{"formula": "orthorhombic BaPuO3", "xc": "r2SCAN meta-GGA", "ΔEf [eV/atom]": -3.34, "experiment": "formation enthalpy -1661 kJ/mol (a second-law value, by Knudsen-cell mass spectrometry)"}
{"formula": "LiCu", "sg": "No. 123", "xc": "r2SCAN meta-GGA", "remark": "doubtful: it includes the strain energy of another functional's geometry", "ΔE_mix vs. Fm-3m Li and Fm-3m Cu [meV per atom]": 39.73}
{"formula": "rocksalt SrTe", "sg": "No. 225", "case": "biaxially strained by -1.2% in the (110) plane", "xc": "DFT (PBEsol)", "volumetric mass density [g cm⁻³]": 5.036, "average nearest-neighbor distance [Å]": 3.264, "shortest Sr–neighbor distance in the first coordination shell [Å]": 3.264, "longest Sr bond length in the first coordination shell [Å]": 3.298, "out-of-plane strain ε⊥ for the (110) orientation [%]": 0.847, "experiment": "unstrained SrTe (rock-salt, Fm-3m): density 4.83 g/cm³"}
{"formula": "BaCe(BO3)2", "sg": "No. 148", "xc": "r2SCAN meta-GGA", "magnetization M [Bohr magnetons per atom]": 0.00}
{"formula": "NbMo", "sg": "Cmme", "xc": "MACE-MPA-0 (machine-learned potential)", "remark": "without LO-TO splitting", "highest phonon wavenumber at q = 0 (without LO–TO splitting) [cm^-1]": 238}
{"formula": "hcp Mg", "sg": "No. 194", "case": "pressure: 2 GPa", "xc": "DFT (PBEsol)", "volume change [%]": -4.755}
{"formula": "AgSn3", "sg": "No. 164", "case": "fixed AgIn3 cell", "xc": "AM05", "density of states N(E) averaged over approximately EF ± 0.2 eV [states/eV per atom]": 0.489}
{"formula": "Mn2Ga2S5", "sg": "No. 164", "xc": "r2SCAN meta-GGA", "electron effective mass [m₀]": 0.27}
{"formula": "Pt2Al3 (10-10) surface", "sg": "No. 164", "case": "3.6 Å slab", "xc": "r2SCAN+D3(BJ)-ATM", "theoretical band gap Eg [eV]": 0.00}
{"formula": "UNiAs2", "sg": "No. 129", "xc": "r2SCAN meta-GGA", "volumetric mass density [g cm⁻³]": 10.14, "energy relative to competing phases [meV per atom]": 14, "E_coh per atom [eV/atom]": 4.73, "total DOS at the Fermi energy [per eV per atom]": 0.58}
{"formula": "beta-BaP2O6", "xc": "DD-RSH-CAM with spin-orbit coupling", "theoretical DD-RSH-CAM direct–fundamental gap difference Eg,dir − Eg [eV]": 0.00}
{"formula": "ordered Mg0.5Zn0.5O", "sg": "No. 115", "xc": "r2SCAN meta-GGA", "electron effective mass [m₀]": 0.29}
{"formula": "W2RhAl5", "sg": "No. 123", "xc": "DFT (PBE)", "density of states N(E) averaged over approximately EF ± 0.2 eV [states/eV per atom]": 0.634}
{"formula": "Li4IrO5", "sg": "No. 87", "xc": "r2SCAN meta-GGA", "ΔEf [eV/atom]": -1.64}
{"formula": "reidite (ZrSiO4)", "xc": "PET-OMAD-S (machine-learned potential)", "elastic stiffness coefficient c44 [GPa]": 91.39, "polycrystalline Poisson's ratio ν (Hill average)": 0.303, "longitudinal sound velocity vl (polycrystalline) [km/s]": 8.530, "polycrystalline shear wave velocity [km/s]": 4.536, "Debye temperature from elastic wave velocities [K]": 705.7, "experiment": "ZrSiO4 (zircon, I41/amd): Poisson's ratio 0.25 (298 K), transverse speed of sound 4.828 km/s (single crystal, 298 K, Hill average from single-crystal elastic constants, ultrasonic pulse), Debye temperature 725 K (from elastic constants); ZrSiO4 (zircon, metamict): longitudinal speed of sound 8.308 km/s (single crystal, 298 K, metamict (radiation-damaged), Hill average from single-crystal elastic constants, ultrasonic pulse)"}
{"formula": "Zr2Cu6P5", "sg": "R-3m", "xc": "r2SCAN meta-GGA", "volumetric mass density [g cm⁻³]": 6.12, "energy relative to competing phases [meV per atom]": 44, "E_coh per atom [eV/atom]": 4.56, "total DOS at the Fermi energy [per eV per atom]": 0.32}
{"formula": "Zr4SnN2S", "sg": "No. 187", "xc": "r2SCAN meta-GGA", "volumetric mass density [g cm⁻³]": 6.96, "total DOS at the Fermi energy [per eV per atom]": 0.50}
{"formula": "Ir3Pt", "sg": "Pm-3m", "xc": "DFT-LDA", "density of states N(E) averaged over approximately EF ± 0.4 eV [states/eV per atom]": 1.216}
{"formula": "KRuO3", "sg": "No. 148", "xc": "r2SCANh", "cell volume per atom [Å³ per atom]": 14.4}
{"formula": "ordered Ta0.5Nb0.5P", "sg": "No. 123", "xc": "PET-OMAD-S (machine-learned potential)", "B0 [GPa]": 189}
{"formula": "ordered Cd0.5Mg0.5Te", "sg": "No. 160", "xc": "DFT (PBEsol)", "Debye temperature from elastic wave velocities [K]": 168.7}
{"formula": "Na2PtTe2", "sg": "Immm", "xc": "r2SCAN+rVV10", "remark": "without LO-TO splitting", "highest phonon wavenumber at q = 0 (without LO–TO splitting) [cm^-1]": 184}
{"formula": "orthorhombic GeS", "sg": "Pnma", "case": "sheet, 1 layer", "xc": "rev-vdW-DF2", "cleavage energy Ecl [J/m^2]": 0.52}
{"formula": "gamma-TiAl", "sg": "No. 123", "xc": "r2SCAN meta-GGA", "bulk resistivity at room temperature [micro-ohm cm]": 17.1, "experiment": "TiAl (phase not stated): resistivity 48.5 μΩ cm (fused sample)"}
{"formula": "BaHgO2", "sg": "R-3m", "xc": "DFT (PBEsol)", "lowest optical phonon frequency at Γ (imaginary shown as negative) [cm^-1]": 78.04}
{"formula": "WZ InP", "xc": "DFT-LDA", "cell volume per atom [Å³ per atom]": 24.6, "experiment": "InP (F-43m): volume 25.03 Å³/atom (diffraction)"}
{"formula": "orthorhombic SiS2", "case": "biaxially strained by -2.4% in the (100) plane", "xc": "PBE+D3(BJ)", "Hill shear modulus [GPa]": 8.66, "E_VRH [GPa]": 22.62, "E(ε) − E(0) [meV per atom]": 7.022, "mean in-plane normal stress in the tension-positive convention [GPa]": -1.893, "polycrystalline Poisson's ratio ν (Hill average)": 0.307}
{"formula": "Pb2SeBr2", "sg": "P-3m1", "case": "carriers: electrons", "xc": "PBEsol, with HSE06's band energies", "μe (best axis, full e–ph matrix elements) [cm² V⁻¹ s⁻¹]": 79, "electron mobility perpendicular to the c axis in a tetragonal, trigonal or hexagonal crystal [cm² V⁻¹ s⁻¹]": 79, "c-axis electron mobility (tetragonal, trigonal or hexagonal) [cm² V⁻¹ s⁻¹]": 20, "electron weighted mobility μw (mobility × DOS mass^(3/2)) [cm² V⁻¹ s⁻¹]": 16, "electron momentum relaxation time [fs]": 10, "thermopower magnitude at an electron density of 10¹⁸ cm⁻³ from the same model [μV K⁻¹]": 370}
{"formula": "WTiC2", "sg": "R-3m", "xc": "r2SCAN meta-GGA", "density of states N(E) averaged over approximately EF ± 0.2 eV [states/eV per atom]": 0.286, "mean Fermi speed [10⁵ m/s]": 6.399}
{"formula": "AgZnPS4", "sg": "I-4", "xc": "DFT (PBEsol)", "B0 [GPa]": 41}
{"formula": "K2B2TeO6", "sg": "No. 166", "xc": "r2SCAN meta-GGA", "theoretical Eg (direct) [eV]": 2.86}
{"formula": "Li–O complex in Al20Ga16N36", "xc": "VASP (PBE+U)", "energy of the defect level above the VB edge [eV]": 1.130, "activation energy for hole capture [eV]": 0.125, "DLTS peak position [K]": 485}